Calculated properties

crystal	symmetry	case	lab value	functional	remark	result
C₂₄H₁₅F₆O₈BiS₈	No. 2	-	-	r²SCAN+rVV10	-	formation energy -0.46 eV atom⁻¹
infinite-layer LaNiO₂	-	-	-	r²SCAN+U	-	elastic constant C33 256 GPa; elastic constant C44 43.4 GPa; elastic constant C66 95.1 GPa
Fm-3m Rb₂SnCl₆(111)/Fm-3m PbS(111) interface	-	-	-	r²SCAN+rVV10	-	work of separation W_sep 0.174 J/m2; minimum atom–atom distance between film and substrate 3.48 Å; potential step due to the interface dipole 0.119 eV
BaRuIn₃	No. 221	-	-	r²SCAN	-	elastic stiffness C11 169 GPa; elastic stiffness C12 14.6 GPa; elastic stiffness C44 17.1 GPa
BaSrNi2	Amm2	-	-	r²SCAN	-	mean Bader charge on barium atoms 0.98 e; mean Bader charge on strontium atoms 1.19 e; mean Bader charge on nickel atoms -1.09 e
vacancy-ordered double perovskite rubidium hexachloroplatinate	-	+1% (001) biaxial strain	unstrained Rb2PtCl6 (Fm-3m): refractive index = 1.817 (powder, at 589 nm, grain immersion in white light)	G0W0+BSE	-	BSE refractive index at 589 nm 1.833
Ba₂SrYO₄	No. 10	-	-	r²SCAN	-	spectral width of the hyperbolic regime 0.73 eV; mean interband ε″ (800–2500 nm) 0.92
cesium silver bismuth chloride (Cs₂AgBiCl₆)	No. 139	-	Cs2AgBiCl6 (Fm-3m): volume = 31.43 Å³/atom (293 K, diffraction)	GGA-PBEsol	-	mean atomic volume 30.3 Å³ per atom
Sc₂Hf₃N₄	No. 164	-	-	r²SCAN	-	pressure coefficient of the highest-frequency mode 3.3 cm-1/GPa; −d ln ω_max/d ln V 1.19; lowest Grüneisen parameter among modes from 50 cm-1 upward 0.1; B 213 GPa
Ag2ZnSnTe4	I-4	electrons	-	r²SCAN with spin–orbit coupling	The undoped crystal's own electrons and holes change the coefficient by 10 μV/K or more up to 10¹⁸ per cm³ at 600 K and up to 10¹⁹ at 900 K, and the second set's often at heavier doping and lower temperature too. Those values hang on the gap, and on giving electrons and holes the same relaxation time. r2SCAN usually makes a gap too narrow. HSE06 gives these bands a gap of 0.69 eV	maximum S²σ/τ at 300 K 4.2 ×10¹⁰ W/(m K² s); maximum S²σ/τ at 600 K 12 ×10¹⁰ W/(m K² s); maximum S²σ/τ at 900 K 20 ×10¹⁰ W/(m K² s)
Sn₄FeAl₂O	No. 164	-	-	DFT-LDA	doubtful: it includes the strain energy of another functional's geometry	formation energy -0.06 eV atom⁻¹
NbW8	I4/mmm	(100) surface, 9.5 Å film	-	GGA-PBEsol	-	density of states within about 0.2 eV of the Fermi energy 0.715 states/eV per atom